DFT results

Compound & Symmetry & Case & Theory & Remark & Result & observed \\
\hline
monoclinic GaAl₇P₇As & Cm & neutral interstitial H atom (Hᵢ), 32-atom supercell, elemental reference states & r²SCAN+D3(BJ)-ATM & - & formation energy E_f 2.0 eV & - \\
cubic Tb₄RhCd & F4̄3m & - & r²SCAN & - & color coordinate L* 79; CIELAB a* (+ red, − green) -3; CIE 1976 b* coordinate -3; CIE 1976 a,b chroma 5 & - \\
Sr2NiSn6 & P-3m1 & - & r²SCAN & - & plasma frequency 4.58 eV; rms band velocity at the Fermi level 7.50 ×10⁵ m/s; figure of merit ρ_0λ 18.9 ×10⁻¹⁶ Ω m²; smallest principal plasma frequency 4.05 eV; maximum plasma energy ħω_p 4.83 eV; ρλ along the most favorable axis 17.2 ×10⁻¹⁶ Ω m² & - \\
(1 0 1) monoclinic Zr₂Mo₂C₃ surface & C2/m & - & r²SCAN & - & E_vac − E_F 3.7 eV & - \\
IrSnBi & F-43m & - & r²SCAN & - & real part ε_1 of the complex permittivity for 633 nm light -0.08; imaginary part of the relative permittivity at 633 nm 19 & - \\
hexagonal Hf₃Zr₃GaBi₂ & P6̄2m & - & r²SCAN & - & plasma frequency 2.00 eV; rms band velocity at the Fermi level 3.35 ×10⁵ m/s; figure of merit ρ_0λ 43.3 ×10⁻¹⁶ Ω m²; smallest principal plasma frequency 1.41 eV; maximum plasma energy ħω_p 2.82 eV; ρλ along the most favorable axis 22.3 ×10⁻¹⁶ Ω m² & - \\
trigonal Mg₂Pd₃Sb & P3̄m1 & - & PBEsol & without LO-TO splitting & highest optical phonon frequency at Γ 265 cm^-1 & - \\
dimorphite (As4S3) & Pnma & - & HSE06 & - & theoretical bandgap 2.7 eV & - \\
Ba6SeS5 & C2/m & - & r²SCAN+rVV10 & - & energy above the hull (EAH) 3 meV atom⁻¹; atomization energy per atom 5.06 eV atom⁻¹; mass per unit volume 4.43 g/cm^3 & - \\
hexagonal Ba₃Pt₂ZrO₉ & P6₃/mmc & at a temperature of 600 K & r²SCAN & - & single-grain lattice thermal conductivity κ_l (a axis, 100 nm grain) 1.6 W/(m K); lattice thermal conductivity κ_L of an individual 100 nm crystallite along the b axis 1.6 W/(m K); intragranular κ_lat along the c axis (grain size 100 nm) 1.9 W/(m K) & - \\
AgIn₀.₂₃₃Sc₀.₇₆₇O₂ & R3̄m & random alloy & r²SCAN & - & mean nearest-neighbor In–O bond distance 2.17 angstrom; mean nearest-neighbor Sc–O bond distance 2.12 angstrom & - \\
orthorhombic YGe₃ & Cmcm & - & r²SCAN & - & absorption cross section per particle volume (C_abs/V) for a small sphere immersed in water, 400 to 700 nm 15 μm²/μm³; absorption cross section per particle volume (C_abs/V) for a small sphere immersed in water, 700 to 1350 nm 3.1 μm²/μm³ & - \\
(0 1 0) orthorhombic CdHg₂STe₂ surface & Cmc2₁ & film thickness 7.7 Å & PBEsol & - & surface energy σ 0.2 J m-2 & - \\
MgAlCrS4 & Pnma & - & HSE06 & - & theoretical direct band gap 2.73 eV & - \\
monoclinic Ba₂OBrI & C2/m & same cell size and shape as Sr₂OBrI & HSE06 & - & theoretical bandgap 4.2 eV & - \\
orthorhombic Cs₂BeSnTe₄ & Fddd & - & r²SCAN+rVV10 & - & theoretical spin-orbit-corrected direct band-gap energy 1.40 eV & - \\
orthorhombic Li₂SnTeO₆ & Pnn2 & - & HSE06 & - & electronic part of the relative permittivity (ε_el) 3.37; frequency of the lowest Γ-point optical mode 70 cm^-1; highest zone-centre vibrational frequency including the LO shift 808 cm^-1 & - \\
tetragonal Mg₂Mn₂SeTe₃ & P4̄m2 & - & AM05 & not the ground state; doubtful: it includes the strain energy of another functional's geometry & formation enthalpy -0.4 eV atom⁻¹ & - \\
tetragonal SrFe₂C₂ & I4/mmm & - & r²SCAN & - & electronic DOS at the Fermi energy 0.22 per eV per atom & - \\
orthorhombic CaIrIn₄ & Cmcm & - & r²SCAN & - & interband contribution to ε_2 at 0.5 eV 98; interband contribution to ε_2 at 0.75 eV 56; interband contribution to ε_2 at 1 eV 37; interband contribution to ε_2 at 1.25 eV 28; interband contribution to ε_2 at 1.5 eV 24; interband contribution to ε_2 at 2 eV 19 & - \\
Y3Pd3Al8 & Immm & - & r²SCAN & - & λ at the reflectance dip 460 nm; R_min at the reflectivity dip 52 % & - \\
monoclinic Cs₂PbThS₄ & P2/m & - & r²SCAN+rVV10 shifted to the HSE06 gap & - & theoretical offset of the absorption onset above the band gap 0.92 eV; direct absorption onset at α = 10 μm⁻¹ 3.65 eV; absorption coefficient at 589 nm from direct transitions 0.00 per μm; theoretical maximum power conversion efficiency of a 0.5 μm thick solar cell from direct absorption 2.2 % & - \\
rock-salt PbSe & Fm-3m & O on Se's site, in the growth that favours it most & r²SCAN+rVV10 with HSE06 band edges & - & formation energy with the Fermi level at midgap 0.75 eV & - \\
NiPt2Zn & Cmmm & - & r²SCAN & - & net magnetization 0.3 μ_B/atom & - \\
Ca2NiCu3 & P63/mmc & - & r²SCAN & - & Ca-site V_zz -0.24 ×10²¹ V/m²; EFG asymmetry parameter η at the Ca site 0.00; absolute value of the nuclear quadrupole coupling constant of calcium 0.237 MHz; frequency of the uppermost Ca NQR line 0.051 MHz; Ni-site V_zz -3.02 ×10²¹ V/m²; EFG asymmetry parameter η at the Ni site 0.00 & - \\
VO & P4/nmm & (001) surface, 17.9 Å film & LDA+SOC & - & density of electronic states g(E) within roughly 0.2 eV on either side of the Fermi level 0.797 states/eV per atom & - \\
fluorite-type PtAl2 & Fm-3m & - & PBEsol & - & volume 17 Å³/atom & volume 17.20 Å³/atom (diffraction) \\
cubic Y₄ZnAl₁₂ & Im3̄m & - & r²SCAN & - & Y-site V_zz 5.15 ×10²¹ V/m²; EFG asymmetry parameter η at the Y site 0.00; Zn-site V_zz 0.00 ×10²¹ V/m² & - \\
tetragonal EuRhGe₃ & I4mm & - & r²SCAN & - & occupation n_5d per Eu atom 1.8; europium 5d band centre (filled states only, Fermi level at zero) -3.55 eV; occupation n_4f per Eu atom 6.8; europium 4f band centre (filled states only, Fermi level at zero) -0.40 eV; occupation n_4d per Rh atom 8.4; rhodium 4d band centre (filled states only, Fermi level at zero) -3.00 eV & - \\
rhombohedral MgGeTe₂ & R3̄m & As-for-Ge substitution (As_Ge) & DD-RSH-CAM & - & trap level E_t − E_v (+/−) 0.27 eV; trap depth E_c − E_t (+/−) 0.23 eV & - \\
CuTe(001)/Te₂O₅(100) & - & - & r²SCAN+rVV10 & this method failed a lab check: work of separation & work per unit area to separate the interface into two free surfaces 0.45 J m-2 & - \\
monoclinic Rb₃LiTl₂I₆ & C2/m & - & r²SCAN+rVV10 & - & occupation n_4p per Rb atom 6.0; band center ε_4p − E_VBM of occupied Rb states -10.11 eV; occupation n_6s per Tl atom 2.0; band center ε_6s − E_VBM of occupied Tl states -3.71 eV; occupation n_6p per Tl atom 1.0; occupation n_5p per I atom 5.6 & - \\